First-principles data

* Zn2TeSe (P-4m2): GGA-PBEsol coefficient of linear expansion at room temperature averaged over the three principal axes 7.802 ×10⁻⁶ K⁻¹, Grüneisen coefficient at a temperature of 300 K 0.849, isobaric heat capacity C_p at room temperature 96.08 J/(mol K), standard entropy at 298.15 K 155.00 J/(mol K)
* AlAs (aluminium arsenide): GGA-PBE coefficient of linear expansion at room temperature averaged over the three principal axes 4.754 ×10⁻⁶ K⁻¹, Grüneisen coefficient at a temperature of 300 K 0.614, isobaric heat capacity C_p at room temperature 44.48 J/(mol K), standard entropy at 298.15 K 55.50 J/(mol K) [experiment: linear thermal expansion coefficient 5.2 10⁻⁶/K (300 K), Grüneisen parameter 0.66 (high-temperature value, thermal expansion), heat capacity 46 J/(mol K) (single crystal), standard entropy 60.2 J/(mol K) (cubic, 298 K)]
* hexagonal tantalum diboride (TaB2): PET-OMAD-S (machine-learned potential) standard entropy at 298.15 K 48.66 J/(mol K) [experiment: standard entropy 44.4 J/(mol K) (298 K)]
* GaAsH2Br2 (C2221): a learned potential, harmonic, at constant volume, on a structure that the potential relaxed and DFT didn't lattice specific heat C_v at 298 K (harmonic phonons, ML potential) 112.8 J/(mol K)
* AgBiSnSe3 (P3m1), element: Ag: PET-MAD, harmonic (on a structure that the potential relaxed and DFT didn't) first phononic band gap edge ratio from a machine-learned interatomic potential (upper/lower, 1 when there is no gap) 1, E_ZP (ML potential) 16.1 meV/atom, vibrational entropy at 298 K from a machine-learning potential 297.6 J/(mol K), lattice specific heat C_v at 298 K (harmonic phonons, ML potential) 147.0 J/(mol K), MLIP-predicted mean silver phonon frequency 57 cm-1, one-dimensional root-mean-square displacement of silver at 298 K (MLIP) 0.167 Å
* CuScTeSe (P21/m), temperature: 300: self-consistent phonons (a learned potential corrected by r2SCAN, on DFT's structure as the potential relaxed it when warm) SCPH lattice vibrational free energy at room temperature (r2SCAN-corrected machine-learned force field) -35.2 meV/atom, lattice vibrational entropy at room temperature (SCPH, ML force field corrected to r2SCAN) 149.6 J/(mol K), lowest temperature of dynamical stability from SCPH with an r2SCAN-corrected MLIP 0.0 K, lattice anharmonicity σ at room temperature (SCPH with an r²SCAN-corrected force field, zero-point effects omitted) 0.27
* NaAlSi (P4/nmm), external pressure of 6 GPa: GGA-PBEsol standard entropy at 298.15 K 75.03 J/(mol K)
* ScHfAl3C4 (P63mc): PBEsol, harmonic ratio of upper to lower edge frequency of the lowest phonon band gap (PBEsol, 1 if no gap) 1.01, E_ZPE from PBEsol phonons 77.3 meV/atom, vibrational entropy at 298 K (PBEsol) 146.7 J/(mol K)
* cubic antiperovskite Ca3NSb: PET-OMAD-S (machine-learned potential) minimum optical phonon frequency ω_min at the Γ point (imaginary modes negative) 116.0 cm-1, coefficient of linear expansion at room temperature averaged over the three principal axes 12.75 ×10⁻⁶ K⁻¹, Grüneisen coefficient at a temperature of 300 K 1.350, isobaric heat capacity C_p at room temperature 114.90 J/(mol K), standard entropy at 298.15 K 151.65 J/(mol K)
* Pt5InP (P4/mmm): GGA-PBEsol minimum optical phonon frequency ω_min at the Γ point (imaginary modes negative) 60.55 cm-1, coefficient of linear expansion at room temperature averaged over the three principal axes 9.643 ×10⁻⁶ K⁻¹, Grüneisen coefficient at a temperature of 300 K 2.667, isobaric heat capacity C_p at room temperature 171.01 J/(mol K), standard entropy at 298.15 K 269.22 J/(mol K)
* SrPbMo2O8 (I-4): GGA-PBEsol mean electronic dielectric constant ε_∞ 4.589, coefficient of linear expansion at room temperature averaged over the three principal axes 13.91 ×10⁻⁶ K⁻¹, Grüneisen coefficient at a temperature of 300 K 1.372, isobaric heat capacity C_p at room temperature 237.2 J/(mol K), standard entropy at 298.15 K 295.4 J/(mol K), n_∞ (orientational average) 2.142
* LaRu2Ge2 (I4/mmm), element: Ge: r2SCAN, harmonic, at constant volume isochoric heat capacity at 298 K from r2SCAN harmonic lattice dynamics 117.0 J/(mol K)
* Ga2PSb (P-4m2): GGA-PBEsol minimum optical phonon frequency ω_min at the Γ point (imaginary modes negative) 69.35 cm-1, coefficient of linear expansion at room temperature averaged over the three principal axes 6.093 ×10⁻⁶ K⁻¹, linear thermal expansion coefficient perpendicular to the c axis at room temperature 6.366 ×10⁻⁶ K⁻¹, linear thermal expansion coefficient parallel to the c axis at room temperature 5.546 ×10⁻⁶ K⁻¹, Grüneisen coefficient at a temperature of 300 K 0.746, isobaric heat capacity C_p at room temperature 92.40 J/(mol K)
* NaYS2 (sodium yttrium sulfide) (R-3m): GGA-PBEsol minimum optical phonon frequency ω_min at the Γ point (imaginary modes negative) 128.2 cm-1, coefficient of linear expansion at room temperature averaged over the three principal axes 16.95 ×10⁻⁶ K⁻¹, linear thermal expansion coefficient perpendicular to the c axis at room temperature 12.38 ×10⁻⁶ K⁻¹, linear thermal expansion coefficient parallel to the c axis at room temperature 26.08 ×10⁻⁶ K⁻¹, Grüneisen coefficient at a temperature of 300 K 1.385, isobaric heat capacity C_p at room temperature 94.72 J/(mol K)
* pyrite FeS2 (Pa-3): PET-OMAD-S (machine-learned potential) minimum optical phonon frequency ω_min at the Γ point (imaginary modes negative) 199.8 cm-1, coefficient of linear expansion at room temperature averaged over the three principal axes 8.553 ×10⁻⁶ K⁻¹, Grüneisen coefficient at a temperature of 300 K 1.593, isobaric heat capacity C_p at room temperature 62.04 J/(mol K), standard entropy at 298.15 K 52.65 J/(mol K) [experiment: linear thermal expansion coefficient 9.25 10⁻⁶/K (pyrite), Grüneisen parameter 1.47 (derived from expansion, compressibility and heat capacity), heat capacity 62.17 J/(mol K) (298 K), standard entropy 52.93 J/(mol K) (298 K)]
* Ra2MgUO6 (Fm-3m): r2SCAN, harmonic first phonon band gap edge ratio from r2SCAN (upper/lower, 1 when there is no gap) 1.04, r2SCAN-calculated energy of zero-point motion 50.1 meV/atom, harmonic vibrational entropy at 298 K from r2SCAN 262 J/(mol K), frequency of the octahedral tilting phonon from r2SCAN (imaginary values given as negative) 121 cm-1
* Al4SbP3 (P-43m): PET-OMAD-S (machine-learned potential) coefficient of linear expansion at room temperature averaged over the three principal axes 3.341 ×10⁻⁶ K⁻¹, Grüneisen coefficient at a temperature of 300 K 0.459, isobaric heat capacity C_p at room temperature 171.20 J/(mol K), standard entropy at 298.15 K 197.20 J/(mol K)
* fluorite-type SrCl2 (Fm-3m), at 0.5 GPa: PET-OMAD-S (machine-learned potential) minimum optical phonon frequency ω_min at the Γ point (imaginary modes negative) 144.1 cm-1, coefficient of linear expansion at room temperature averaged over the three principal axes 23.00 ×10⁻⁶ K⁻¹, Grüneisen coefficient at a temperature of 300 K 1.840, isobaric heat capacity C_p at room temperature 74.73 J/(mol K), standard entropy at 298.15 K 113.82 J/(mol K) [experiment: SrCl2 (Fm-3m) at ambient pressure: linear thermal expansion coefficient 24.2 10⁻⁶/K (300 K, smoothed values, cast specimen, fused quartz push-rod dilatometry), heat capacity 75.6 J/(mol K) (298.15 K, evaluated compilation), standard entropy 117 J/(mol K) (298 K)]
* Sr2NI (strontium nitride iodide) (R-3m): PET-OMAD-S (machine-learned potential) minimum optical phonon frequency ω_min at the Γ point (imaginary modes negative) 61.19 cm-1, coefficient of linear expansion at room temperature averaged over the three principal axes 14.44 ×10⁻⁶ K⁻¹, linear thermal expansion coefficient perpendicular to the c axis at room temperature 21.37 ×10⁻⁶ K⁻¹, linear thermal expansion coefficient parallel to the c axis at room temperature 0.597 ×10⁻⁶ K⁻¹, Grüneisen coefficient at a temperature of 300 K 1.258, isobaric heat capacity C_p at room temperature 95.88 J/(mol K)
* rock-salt calcium monoselenide (CaSe), external pressure of 1 GPa: GGA-PBEsol coefficient of linear expansion at room temperature averaged over the three principal axes 13.51 ×10⁻⁶ K⁻¹, Grüneisen coefficient at a temperature of 300 K 1.438, isobaric heat capacity C_p at room temperature 48.24 J/(mol K), standard entropy at 298.15 K 68.52 J/(mol K) [experiment: CaSe (B1, Fm-3m) at ambient pressure: standard entropy 69.9 J/(mol K) (298 K); CaSe (Fm-3m) at ambient pressure: heat capacity 11.5 cal/(mol K) (298.15 K)]
* MnCrIr2O5F3 (Pmn21): a learned potential, harmonic, on a structure that the potential relaxed and DFT didn't first phononic band gap edge ratio from a machine-learned interatomic potential (upper/lower, 1 when there is no gap) 1.02, E_ZP (ML potential) 70.3 meV/atom, vibrational entropy at 298 K from a machine-learning potential 216 J/(mol K)
* TlPb2ScS4 (Cmmm): PBEsol, harmonic ratio of upper to lower edge frequency of the lowest phonon band gap (PBEsol, 1 if no gap) 1, E_ZPE from PBEsol phonons 25.9 meV/atom, vibrational entropy at 298 K (PBEsol) 324.8 J/(mol K), harmonic C_v(298 K) from PBEsol 190.4 J/(mol K)
* C14 ScOs2: PET-OMAD-S (machine-learned potential) minimum optical phonon frequency ω_min at the Γ point (imaginary modes negative) 72.76 cm-1, coefficient of linear expansion at room temperature averaged over the three principal axes 6.549 ×10⁻⁶ K⁻¹, Grüneisen coefficient at a temperature of 300 K 1.931, isobaric heat capacity C_p at room temperature 71.91 J/(mol K), standard entropy at 298.15 K 104.82 J/(mol K)
* YScN2 (P3m1): PET-OMAD-S (machine-learned potential) standard entropy at 298.15 K 75.64 J/(mol K)
* AlBNP (P3m1): PET-OMAD-S (machine-learned potential) standard entropy at 298.15 K 47.00 J/(mol K)
* TiNb3C4 (Pm-3m): PET-OMAD-S (machine-learned potential) coefficient of linear expansion at room temperature averaged over the three principal axes 7.755 ×10⁻⁶ K⁻¹, Grüneisen coefficient at a temperature of 300 K 2.173, isobaric heat capacity C_p at room temperature 149.44 J/(mol K), standard entropy at 298.15 K 138.24 J/(mol K)
* Cs2AgBi (Cmcm): r2SCAN+rVV10, harmonic first phonon band gap edge ratio from r2SCAN (upper/lower, 1 when there is no gap) 1.56, r2SCAN-calculated energy of zero-point motion 11.2 meV/atom, harmonic vibrational entropy at 298 K from r2SCAN 240.0 J/(mol K)
* BaPtAs (P-6m2): r2SCAN+rVV10, harmonic first phonon band gap edge ratio from r2SCAN (upper/lower, 1 when there is no gap) 1.53, r2SCAN-calculated energy of zero-point motion 19.2 meV/atom, harmonic vibrational entropy at 298 K from r2SCAN 137.4 J/(mol K), isochoric heat capacity at 298 K from r2SCAN harmonic lattice dynamics 72.9 J/(mol K)
* Li2Ag4O3 (C2/m): PBEsol, quasi-harmonic to first order, at constant pressure C_p at room temperature (PBEsol) 198.9 J/(mol K)
* Pb3Ta4O13 (R3m), element: Pb: PBEsol, harmonic, at constant volume harmonic C_v(298 K) from PBEsol 398 J/(mol K)
* CsSrBr3 (cesium strontium bromide) (Cmcm), element: Cs: PBEsol, harmonic ratio of upper to lower edge frequency of the lowest phonon band gap (PBEsol, 1 if no gap) 1, E_ZPE from PBEsol phonons 14.7 meV/atom, vibrational entropy at 298 K (PBEsol) 263.0 J/(mol K), harmonic C_v(298 K) from PBEsol 123.0 J/(mol K), average Cs vibrational frequency (PBEsol) 50 cm-1, 1D u_rms (Cs, 298 K, PBEsol) 0.191 Å
* BaBe2(PO4)2 (P21/c), element: Ba: a learned potential, harmonic, at constant volume, on a structure that the potential relaxed and DFT didn't lattice specific heat C_v at 298 K (harmonic phonons, ML potential) 192 J/(mol K)